Calculated properties

Calculations on tetragonal MnCaGe (space group P4/nmm) with r²SCAN yield a n(Mn 3d) per atom summed over filled states of 5.5, an occupied Mn 3d band center relative to the valence band maximum of -3.43 eV, a n(Ge 4s) per atom summed over filled states of 1.6, an occupied Ge 4s band center relative to the valence band maximum of -8.68 eV, a n(Ge 4p) per atom summed over filled states of 4.1 and an occupied Ge 4p band center relative to the valence band maximum of -2.40 eV.

With r²SCAN, we obtain for Mo3Cr3Ge2 (space group Pmm2) a n(Ge 4p) per atom summed over filled states of 3.0 and a germanium 4p band centre (filled states only, Fermi level at zero) of -4.29 eV.

With r2SCAN+U, we obtain for a random alloy of YV0.75Fe0.25O3 (space group Pnma) an average magnitude of the local V spin moment (atomic spheres) of 1.46 Bohr magnetons and an average magnitude of the local Fe spin moment (atomic spheres) of 3.93 Bohr magnetons.

With r2SCAN shifted to the HSE06 gap, we obtain for monoclinic GdSbO₄ (space group P2₁/c) a direct absorption onset at α = 1 μm⁻¹ of 4.44 eV, a computed onset energy in excess of the band gap Eg of 0.18 eV, a direct absorption onset at α = 10 μm⁻¹ of 5.32 eV, a direct absorption coefficient at 589 nm of 0.00 per μm and a η_max of an ideal 0.5 μm thick solar cell (direct transitions only) of 0.0 %.

Calculations on trigonal Sc₂CI₂ (space group P3̄m1) ((0001) in-plane biaxial strain of -1%) with rev-vdW-DF2 yield a volume of 22.6 A^3/atom.

Calculations on the (112̄3) surface of hexagonal ordered Ba₀.₅Ca₀.₅Hg₂ (space group P6/mmm) with r²SCAN yield a surface energy γ of 0.60 J/m^2.

With r2SCAN+rVV10, we obtain for monoclinic C₁₄H₉Cl₂NO (space group P2₁) a n(C 2p) per atom summed over filled states of 2.7, an occupied C 2p band center relative to the valence band maximum of -4.90 eV, a n(H 1s) per atom summed over filled states of 0.7, an occupied H 1s band center relative to the valence band maximum of -5.70 eV, a n(O 2p) per atom summed over filled states of 4.6 and an occupied O 2p band center relative to the valence band maximum of -3.28 eV.

With LDA, we obtain for the (0001) surface of Ni3Ti-type Pt₃Ti (film thickness 15.7 Å) a computed Eg of 0.00 eV.

Calculations on the Sn–Li complex (Sn_Ge–Liᵢ) in Ge (germanium) with HSE06 yield a net magnetic moment of the defect with charge +1 of 0 Bohr magnetons.

With r²SCAN, we obtain for orthorhombic SrLiBS₃ (space group Pnma) a volume of 20.3 A^3/atom. In experiments on SrLiBS3 (Pnma), the volume is 20.16 Å³/atom (diffraction).

Calculations on monoclinic InMn₂TlBr₈ (space group C2/m) with r2SCAN+U+rVV10 yield an electron DOS effective mass of 3.6 m_e, a conduction band effective density of states Nc at room temperature of 1.7e+20 per cm³, a gap to the next-higher conduction band in the same spin channel of 0.23 eV, a hole effective mass of 4.0 m_e, a mh* (DOS) of 7.5 m_e and a valence band effective density of states Nv at room temperature of 5.1e+20 per cm³.

With r²SCAN, we obtain for N in an interstitial position in cubic ordered Sn₀.₁₂₅Ge₀.₈₇₅ (space group P4̄3m) a volume occupied by a single inserted N atom of 8.8 Å^3 and a total magnetic moment of the cell with one extra N atom relative to the pristine cell of 0.89 Bohr magnetons.

Calculations on F-43m InP(100) on I-4 Cu2ZnSnSe4(001), fit 2 with r2SCAN+rVV10 with HSE06 band edges yield a valence band step from Cu₂ZnSnSe₄ to InP of -0.360 eV and a conduction band step from Cu₂ZnSnSe₄ to InP of 0.259 eV.

With r²SCAN, we obtain for cubic RhNiV₆ (space group Pm3̄) a shear modulus of 105 GPa, a Young's modulus of elasticity of 273 GPa, a Poisson ratio (ν) of 0.30, a mass per unit volume of 7.50 g cm⁻³, a bulk modulus of 224 GPa and a universal anisotropy factor AU of 0.24.

Calculations on In4CrBr7 (space group C2/m) with HSE06 yield a largest sphere-integrated Cr moment magnitude of 3.29 Bohr magnetons.

With r2SCAN+rVV10, we obtain for rhombohedral NpCaCl₆ (space group R3̄) a modulus of the Np atomic spin moment with SO coupling of 2.72 Bohr magnetons and a total spin moment (SOC included) of 2.87 μB per formula unit.

With r²SCAN, we obtain for the (101) surface of scheelite-type lutetium orthovanadate (space group I4₁/a) (top layer Lu, then O, from the bulk band edges) a surface ionisation energy of 6.32 eV.

With r²SCAN, we obtain for tetragonal Nb₂TaHf (space group P4/mmm) an EFG tensor eigenvalue Vzz for Hf of -3.37 ×10²¹ V/m², an electric field gradient asymmetry η at the hafnium nucleus of 0.00, a magnitude of e²qQ/h at the Hf site of 274 MHz, a highest ν_NQR(Hf) of 58.8 MHz, an EFG tensor eigenvalue Vzz for Ta of 8.37 ×10²¹ V/m² and an electric field gradient asymmetry η at the tantalum nucleus of 0.00.

Calculations on A15 PtMo₃ with PBEsol yield a longitudinal sound velocity vl (polycrystalline) of 5.627 km s⁻¹, a transverse wave speed cT in a polycrystalline solid of 2.669 km s⁻¹ and an elastic-constant Debye temperature TD of 360.6 K.

With r2SCAN+U, we obtain for orthorhombic Pu₂MnLiO₈ (space group Cmmm) a modulus of the Mn atomic spin moment with SO coupling of 3.27 Bohr magnetons, a modulus of the Pu atomic spin moment with SO coupling of 1.90 Bohr magnetons, a modulus of the O atomic spin moment with SO coupling of 0.11 Bohr magnetons and a total spin moment (SOC included) of 7.77 μB per formula unit.

With r²SCAN, we obtain for orthorhombic PuLiO₃ (space group Pnma) a me* of 2.30 m_e.

With r²SCAN, we obtain for orthorhombic Al₂Ga₂Bi₂O₉ (space group Pbam) (at a temperature of 300 K) an a-axis lattice thermal conductivity of 5.4 W/(m·K), a b-axis lattice thermal conductivity of 6.1 W/(m·K) and a κL,c of 7.7 W/(m·K).

Calculations on Rb4IBr3F4 (space group Amm2) with PET-MAD-S 1.6 (machine-learned potential) yield a volume of 27.6 A^3/atom.

Calculations on monoclinic W₂AgYO₈ (space group P2/c) (at a temperature of 300 K) with r²SCAN yield a median free path of the heat carriers of 1.4 nm, a thermal-conductivity-weighted median phonon group velocity of 1.9 km s⁻¹ and a median τph (heat carriers) of 0.76 ps.

Calculations on hexagonal Be (0001) deposited on trigonal Pd₃P₂S₈ (0001) with r2SCAN+rVV10 yield a shortest film–substrate distance of 2.03 angstrom and an interfacial dipole energy of -0.279 eV.

Calculations on rhombohedral V₆Ti₇N₁₃ (space group R3̄) (double counting: following, bands: pbesol, kelvin: 600) with PBEsol+DMFT at 600 K yield a spectral weight on magnetic ions normalised to the total at the poorer edge of the DMFT energy gap, assigned 0 if there is no gap or a broad band sets it of 0.00 %.

Calculations on tetragonal GaZr₂Y₂Sb (space group I4mm) with r²SCAN yield a ⟨q_Bader⟩(Y) of 1.51 e, a ⟨q_Bader⟩(Zr) of 0.56 e, a ⟨q_Bader⟩(Ga) of -2.08 e and a ⟨q_Bader⟩(Sb) of -2.06 e.

With strained cells' stresses (r2SCAN+rVV10), we obtain for α-SnSe (space group Pnma) (temperature: 600, bands: hse06, carriers: electrons, doping: 19) a longitudinal modulus M passed to AMSET of 62 GPa.

With r²SCAN, we obtain for the (311) surface of LaOS (space group Cmce) (ending in O2S over La4S2, from the bulk band edges) a surface ionisation energy of 4.41 eV.

Calculations on β-ZrMo₂O₈ (001) with a rhombohedral Ni₃S₂ (011̄2) overlayer with r2SCAN+rVV10 with HSE06 band edges (remark: this method failed a lab check: a barrier's change between two metals on one substrate) yield an n-type barrier height of 0.765 eV and a p-type barrier height of 3.56 eV.

Calculations on TiNbSi2 (space group Immm) with AM05 (remark: doubtful: it includes the strain energy of another functional's geometry) yield a formation energy from the elements of -0.57 eV atom⁻¹.

With r2SCAN+rVV10, we obtain for spinel Rh₂MgO₄ (space group Fd3̄m) a volume of 11.1 A^3/atom. Experiment gives Rh2MgO4 (Fd-3m) a volume of 11.08 Å³/atom (diffraction).